B2 HfRh; revTPSS; volume: 16.9 Å³/atom; vs lab value: volume 16.80 Å³/atom (diffraction)
SrBiSe₂F (No. 129), (112) face, outermost layer SrSe, subsurface Bi; r2SCAN+rVV10; surface energy: 0.54 J/m2
Sm₃AuO₆ (No. 2); HSE06, on the structure from r2SCANh; electronic permittivity in HSE06: 4.39
C₁₃H₆S₁₂ (No. 2); r2SCAN+rVV10; electrons per atom (filled shells, C 2p): 3.0; electrons per atom (filled shells, H 1s): 0.6; band centre from the valence band top (filled shells, H 1s): -7.29 eV; electrons per atom (filled shells, S 3p): 3.9; band centre from the valence band top (filled shells, S 3p): -5.42 eV
Co2GeO4 (Fd-3m); r2SCAN+U; mean electron mass: 0.39 m_e
Nb₂CP MAX phase; r2SCAN; permittivity at 633 nm (ε1): -0.03; permittivity at 633 nm (ε2): 20
Li6Tc3N6HF2 (P63/mcm), (11-24) surface; r2SCAN; surface energy: 1.69 J/m2
KYHgSe₃ (No. 63); r2SCAN+rVV10; distance to the next valence band: 0.02 eV
LuZn₂ (No. 74); r2SCAN; width of hyperbolic range: 0.00 eV; mean interband ε2 from 800 to 2500 nm: 43
Hf2ZrNi4Sb4 (I-42m); r2SCAN + SOC (remark: The undoped crystal's own electrons and holes change the coefficient by 10 μV/K or more up to 10¹⁸ per cm³ at 600 K and up to 10¹⁹ at 900 K, and the second set's often at heavier doping and lower temperature too. Those values, of which some even have their sign reversed, hang on the gap, and on giving electrons and holes the same relaxation time. HSE06 gives these bands a gap of 0.87 eV); undoped conductivity over relaxation time (a, 600 K): 0.0072 ×10¹⁸ per Ω m s; undoped conductivity over relaxation time (a, 900 K): 0.17 ×10¹⁸ per Ω m s; undoped conductivity over relaxation time (c, 600 K): 0.0085 ×10¹⁸ per Ω m s; undoped conductivity over relaxation time (c, 900 K): 0.20 ×10¹⁸ per Ω m s
Mg₄Ir₃Zn (No. 139); r2SCAN; interband ε2 (0.5 eV): 55; interband ε2 (0.75 eV): 59; interband ε2 (1 eV): 43; interband ε2 (1.25 eV): 34; interband ε2 (1.5 eV): 30; interband ε2 (2 eV): 18
Ac₄Ti₄O₁₁ (No. 6); r2SCAN+U; nearest neighbours (Ti–O): 1.97 Å; nearest neighbours (Ac–O): 2.52 Å
K₂AgTaS₄ (No. 70), (010) face, outermost layer 2 S, subsurface K₂AgTa, from the bulk band edges; r2SCAN+rVV10; surface electron affinity: 3.09 eV
Sr₂ZnOsO₆ double perovskite; r2SCAN; volume: 12.3 Å³/atom
antifluorite K₂O (No. 225); HSE06; electronic permittivity: 2.72; refractive index: 1.65; birefringence: 0.000; reflectance below the gap: 0.060; electronic polarisability: 5.60 Å³ per formula unit
NbNiB (No. 63); r2SCAN; field gradient Vzz (Nb): -2.32 ×10²¹ V/m²; field gradient's asymmetry (Nb): 0.02; quadrupole coupling size (Nb): 17.9 MHz; highest NQR line (Nb): 2.99 MHz; field gradient Vzz (Ni): 2.38 ×10²¹ V/m²; field gradient's asymmetry (Ni): 0.03
NaTiF₅ (No. 15); r2SCAN; quadrupole coupling size (Ti): 53.9 MHz; highest NQR line (Ti): 11.5 MHz
Bi3SbSe6 (R3m); HSE06+D3(BJ); mean electron mass: 0.13 m_e
NaN3 (R-3m); r2SCANh; calculated least direct gap: 5.74 eV; density: 1.88 g/cm³; energy above competing phases: -42 meV/atom; vs lab value: density 1.846 g/cm³ (F5_1, trigonal)
CsMoSbO6 (Ima2), 121Sb Mössbauer spectrum; r2SCAN; isomer shift against InSb (Sb): 8.69 mm/s; quadrupole coupling (Sb): 2.85 mm/s; field gradient Vzz (Sb): -6.51 ×10²¹ V/m²; field gradient's asymmetry (Sb): 0.32
Li2SrThCl8 (P2/m); r2SCAN+rVV10; energy above hull: 95 meV/atom; cohesive energy: 4.26 eV/atom; density: 3.16 g/cm³; formation energy with spin-orbit coupling: -2.425 eV/atom
CrV₂(PO₄)₃ (No. 15); r2SCAN+U; mean Bader basin volume (Cr): 8.9 Å³; mean Bader basin volume (V): 7.8 Å³; mean Bader basin volume (P): 2.8 Å³; mean Bader basin volume (O): 14.7 Å³
SrMgGe (No. 62); r2SCAN; elastic Debye temperature: 326.9 K
Rb2FeO4 (Pnma); r2SCAN+U; volume: 18.2 Å³/atom